Calculated properties

HSE gives Al3YCaO7 (space group P2_1, No. 4) a computed smallest direct gap of 6.15 eV and a computed band gap including spin-orbit coupling of 5.98 eV.
HSE predicts that W6TeBr3Cl7 (space group R32, No. 155) has a computed smallest direct gap of 3.21 eV.
r2SCAN+rVV10 gives Na3Tl3SnCl8 (space group R-3m) a computed smallest direct gap of 3.01 eV and a computed band gap including spin-orbit coupling of 2.42 eV.
r2SCAN+rVV10 predicts that C11H12Cl2 (space group P-1, No. 2) has a computed smallest direct gap of 4.87 eV.
HSE gives Ag6OsF12 (space group R-3) a computed smallest direct gap of 0.24 eV.
r2SCAN+rVV10 gives CsSr2YBr8 (space group P2/m) a computed smallest direct gap of 4.06 eV.
GW (G₀W₀@r2SCAN) gives Zn2PN3 (space group Cmc21) a computed smallest direct gap of 5.24 eV, a QP renormalization factor Z_VBM of 0.79, a renormalisation factor Z at the conduction-band minimum of 0.83, a computed band gap including spin-orbit coupling of 4.42 eV and a computed lowest direct energy gap with spin–orbit effects of 5.24 eV. Measurements on it find a band gap of 3.7 eV (powder, diffuse reflectance).
HSE predicts that In2ErSmSe4 (space group P2/m, No. 10) (remark: 4f levels left out) has a computed smallest direct gap of 1.14 eV.
HSE predicts that AcLaN2 (space group R-3m, No. 166) has a computed smallest direct gap of 0.68 eV, a computed band gap including spin-orbit coupling of 0.48 eV and a computed lowest direct energy gap with spin–orbit effects of 0.48 eV.
HSE gives NpLiNaO4 (space group Imma, No. 74) a computed smallest direct gap of 3.59 eV.
HSE predicts that Ti2Zr3Pb5O15 (space group Cm, No. 8) has a computed smallest direct gap of 3.86 eV, a computed band gap including spin-orbit coupling of 3.62 eV and a computed lowest direct energy gap with spin–orbit effects of 3.62 eV.
HSE predicts that Cu3Ta2O8 (space group P-1) has a computed smallest direct gap of 3.44 eV.